Calculated properties

Compound; Symmetry; System; Method; Remark; Result; expt.
InNbF5; Imma; -; r²SCAN; -; ΔE to next VB (same spin) 1.77 eV; -
TiPd2Pt9; P4/mmm; -; r²SCAN; -; "volume-normalized absorption cross section of a small nanosphere in water (400–700 nm) 12 μm²/μm³; volume-normalized absorption cross section of a small nanosphere in water (700–1350 nm) 2.4 μm²/μm³"; -
TiPd2Pt; No. 123; -; r²SCAN; -; "wavelength of the reflectance dip 460 nm; reflectivity at the dip 59 %"; -
Ba2OSe; No. 31; Se vacancy defect (Vac_Se); r2SCAN+rVV10 with HSE06 band edges; further charges may be stable; "number of unpaired electrons in the +2 charge state 0.00; number of unpaired electrons in the +1 charge state 1; number of unpaired electrons in the 0 charge state 0.00"; -
LuRuO4; No. 14; -; r²SCAN; -; formation energy per atom -2.3 eV atom⁻¹; -
Ba3RuO6; No. 14; -; r²SCAN; -; mean atomic spin moment of ruthenium including its induced spin density 2 Bohr magnetons; -
SrCaMgSbAs; No. 36; -; r2SCAN and r2SCAN+rVV10; signs depend on the cell's orientation; "linear electrooptic coefficient r33 (ionic term) 0.99 pm/V; linear electrooptic coefficient r51 (ionic term) 0.41 pm/V; linear electrooptic coefficient r23 (ionic term) -0.83 pm/V; linear electrooptic coefficient r13 (ionic term) -0.32 pm/V; linear electrooptic coefficient r42 (ionic term) -0.34 pm/V"; -
Na3PuSb2Te6; No. 12; -; r2SCAN+rVV10; -; "abs(m_spin) on Pu (SOC) 4.79 Bohr magnetons; net spin moment with SOC 4.87 μB per formula unit"; -
La6Si2BiTe3; No. 12; -; r2SCAN+rVV10; -; "Im ε_inter at ħω = 0.5 eV 0.34; Im ε_inter at ħω = 0.75 eV 0.99; Im ε_inter at ħω = 1 eV 5.5; Im ε_inter at ħω = 1.25 eV 8.9; Im ε_inter at ħω = 1.5 eV 9.3; Im ε_inter at ħω = 2 eV 7.1"; -
BaPt5; No. 191; -; r²SCAN; -; "ħω_p (directional average) 4.319 eV; basal-plane Drude plasma energy ħω_p 3.998 eV; ωp ∥ c 4.899 eV; ρ0λ averaged over transport directions 14.40 10⁻¹⁶ Ω m²; (ρλ)_ab 17.18 10⁻¹⁶ Ω m²; ρλ product along [001] 10.88 10⁻¹⁶ Ω m²"; -
CoSnO3; R3c; -; r2SCAN+U; -; abs(m_spin) on Co (SOC) 2.57 Bohr magnetons; -
Pt3Au2; No. 164; -; HSE; -; density of states within about 0.2 eV of the Fermi energy 0.673 states/eV per atom; -
GaOsO4; No. 109; -; r²SCAN; -; "electric field gradient (EFG) Vzz at gallium nuclei 3.05 ×10²¹ V/m²; EFG asymmetry parameter η at the Ga site 0.83; absolute value of eQV_zz/h at the gallium nucleus 12.6 MHz; highest zero-field quadrupole resonance frequency of the Ga nuclei 7.00 MHz"; -
Fe2WO6; No. 58; -; r2SCAN+U; -; "electric field gradient (EFG) Vzz at iron nuclei 2.38 ×10²¹ V/m²; EFG asymmetry parameter η at the Fe site 0.73; electric field gradient (EFG) Vzz at tungsten nuclei -27.0 ×10²¹ V/m²; EFG asymmetry parameter η at the W site 0.44"; -
TlCl; No. 63; -; r2SCAN+rVV10; -; "DOS effective mass m*_DOS (holes) 0.89 m_e; NV (300 K) 2.1e+19 cm⁻³; valence-band separation Ev1 − Ev2 0.11 eV"; -
crystalline MoTi on amorphous Al2O3; -; -; r2SCAN with HSE06 band edges; "a learned potential made the glass; doubtful"; Schottky barrier to the valence band 4.123 eV; -
YNi4Pt; No. 65; -; r²SCAN; -; "log-log slope of magnetic moment versus volume 1.40; incompressibility K 173 GPa"; -
VPt3S3Se5; P3m1; -; r2SCAN+D3(BJ); without LO-TO splitting; highest Γ-point phonon frequency 333 cm^-1; -
55.4SnO2·19.6In2O3·15.5Ga2O3·9.5ZrO2 glass; -; -; r2SCAN+rVV10; a learned potential made the glass; "mass density 6.340 g/cm^3; Young's modulus (Y) 122.012 GPa; average cation coordination number 5.539; mean bond length 2.066 Å; energy of formation ΔEf -1.954 eV atom⁻¹"; -
ZnSnF6; R-3; Al on Sn's site; DD-RSH-CAM; further charges may be stable; "trap level Et − Ev (0/−) 4.21 eV; trap depth Ec − Et (0/−) 6.54 eV"; -
Al2GeSe; No. 122; biaxially strained by -0.8% in the (001) plane; MS1; -; "harmonic mean of the directional hole effective masses 0.538 m_e; energy difference ΔE with respect to the unstrained lattice 1.066 meV/atom; average in-plane stress (tensile positive) -0.832 GPa"; -
CuAsS; Imm2; -; r²SCAN; -; "ρ 4.90 g/cm^3; E_coh per atom 3.41 eV atom⁻¹; DOS(EF) 0.027 per eV per atom"; CuAsS (lautite, Pna21): density 4.9 g/cm³ (measured)
Ca3Al2O6; R-3m; -; r2SCAN+rVV10 with independent particles and HSE06's gap, at 589 nm; -; "Δn at 589 nm (for hν < direct Eg) 0.021; refractive index n at 589 nm (below the direct band gap) 1.74"; -
TiPdGe; No. 157; Ta-on-Ti substitution (Ta_Ti), substitution level 1/9; r²SCAN; -; density of states within about 0.4 eV of the Fermi energy 0.545 states/eV per atom; -
Ru4Al3B2; No. 123; -; r2SCAN, for the best-conducting or the mean polarisation; above a zero of ε1 at 0.93 eV that is too damped to count; lowest plasmon energy (best-conducting or mean polarization) 23.71 eV; -
C18H16MnN5O4; No. 2; -; r2SCAN+rVV10; -; V/N 9 Å³ per atom; volume 9.96 Å³/atom (296 K, diffraction)
Lu2SnN; No. 166; -; SevenNet-l3i5 (machine-learned potential); -; formation energy per atom -1.3 eV atom⁻¹; -
Pb2Hg4O(NO3)6; No. 227; -; r²SCAN; -; "F_vib including zero-point energy at 50 K 86 meV/atom; F_vib including zero-point energy at 100 K 82 meV/atom; F_vib including zero-point energy at 200 K 64 meV/atom; F_vib including zero-point energy at 298 K 39 meV/atom; F_vib including zero-point energy at 600 K -70 meV/atom; F_vib including zero-point energy at 1000 K -265 meV/atom"; -
SmAsO4; No. 141; -; r²SCAN; -; "Pugh ratio (K/G) 2.61; speed of sound (longitudinal) 5.94 km s⁻¹; transverse wave speed cT 2.99 km s⁻¹; mean sound velocity vm 3.36 km s⁻¹; Debye temperature θD 417 K; minimum phonon thermal conductivity 1.2 W/(m K)"; -
Cu2Bi2O2SSe; No. 99; -2.4% strain applied along the [001] axis; MACE-MPA-0+D3(BJ) (machine-learned potential); without LO-TO splitting; highest Γ-point phonon frequency 411 cm^-1; -
AgNiF3; No. 62; -; r2SCAN+U shifted to the HSE06 gap; -; "refractive index in the long-wavelength limit 1.66; high-frequency dielectric constant 2.76; n(589 nm) 1.68; birefringence in the long-wavelength limit 0.002; birefringence (λ = 589 nm) 0.002; Abbe's number 52"; -
CuAu2Zn6; No. 12; -; r²SCAN; -; "reflectivity at 450 nm 72 %; reflectivity at 550 nm 77 %; reflectivity at 633 nm 77 %; reflectivity at 650 nm 77 %"; -